Calculated properties

| Formula | Space group | experiment | Functional | Remark | Result |
|---|---|---|---|---|---|
| Cs2NaFe3O6 | No. 5 | - | r2SCAN meta-GGA | - | largest atomic moment 3.48 μB; magnetisation 0.00 T; lead of parallel spins over the best other order -465 meV per magnetic atom |
| LaMnNi4 | No. 65 | LaMnNi4 (alloy, P6/mmm): ordered moment = 3.25 μB (for Mn, 30 K, neutron powder diffraction) | r2SCAN meta-GGA | - | largest atomic moment 3.63 μB; magnetisation 0.64 T; size of the spin polarisation at Fermi level 46 %; lead of parallel spins over the best other order 26 meV per magnetic atom |
| CoFe2TcO6 | No. 146 | - | r2SCAN+U | - | largest atomic moment 3.88 μB; magnetisation 0.45 T; lead of parallel spins over the best other order -204.8 meV per magnetic atom |
| VIrPt2 | Cmcm | - | r2SCAN meta-GGA | - | largest atomic moment 0.85 μB; magnetisation 0.10 T; size of the spin polarisation at Fermi level 34 %; lead of parallel spins over the best other order 12 meV per magnetic atom |
| K3Ag2O4 | No. 12 | - | HSE06 hybrid DFT | - | largest atomic moment 0.41 μB; magnetisation 0.00 T; lead of parallel spins over the best other order -14 meV per magnetic atom |
| ScFe4P2 | No. 136 | - | DFT (PBE) | - | largest atomic moment 1.24 μB; magnetisation 0.00 T; size of the spin polarisation at Fermi level 0.0 %; lead of parallel spins over the best other order -3 meV per magnetic atom |
| LuZr4Pb3Se | No. 162 | - | r2SCAN meta-GGA | - | largest atomic moment 0.33 μB; magnetisation 0.03 T; size of the spin polarisation at Fermi level 25 %; lead of parallel spins over the best other order 3 meV per magnetic atom |
| TlFeSe2 | No. 156 | TlFeSe2 (C2/m): ordered moment = 2.1 μB (for Fe, give or take 0.2) | r2SCAN meta-GGA | - | largest atomic moment 3.44 μB; magnetisation 0.00 T; lead of parallel spins over the best other order -267 meV per magnetic atom |
| Li2NiFeO4 | No. 119 | - | r2SCAN meta-GGA | - | largest atomic moment 3.15 μB; magnetisation 0.00 T; size of the spin polarisation at Fermi level 31 %; lead of parallel spins over the best other order -39 meV per magnetic atom |
| PbFCl-type EuOCl | No. 129 | - | DFT (PBE) | - | largest atomic moment 6.05 μB; magnetisation 1.28 T; size of the spin polarisation at Fermi level 100 %; lead of parallel spins over the best other order 8 meV per magnetic atom |
| Cs3Gd(PO4)2 | No. 4 | - | r2SCAN meta-GGA | the magnetic order is undecided | largest atomic moment 6.84 μB; magnetisation 0.30 T |
| Y2FePt3 | No. 166 | - | r2SCAN meta-GGA | - | largest atomic moment 3.09 μB; magnetisation 0.30 T; size of the spin polarisation at Fermi level 1 %; lead of parallel spins over the best other order 7 meV per magnetic atom |
| Ca5Mn2O7 | No. 166 | - | r2SCAN+U | - | largest atomic moment 4.31 μB; magnetisation 0.00 T; lead of parallel spins over the best other order -38 meV per magnetic atom |
| Cs2RbPbF6 | No. 225 | - | r2SCAN meta-GGA | - | largest atomic moment 0.17 μB; magnetisation 0.00 T; lead of parallel spins over the best other order -1 meV per magnetic atom |
| Cd2AuGaO4 | No. 164 | - | r2SCAN meta-GGA | - | largest atomic moment 0.09 μB; magnetisation 0.02 T; size of the spin polarisation at Fermi level 73 %; lead of parallel spins over the best other order 4.5 meV per magnetic atom |
| MgMnO(PO4) | C2/c | - | r2SCAN meta-GGA | - | largest atomic moment 3.32 μB; magnetisation 0.00 T; lead of parallel spins over the best other order -4 meV per magnetic atom |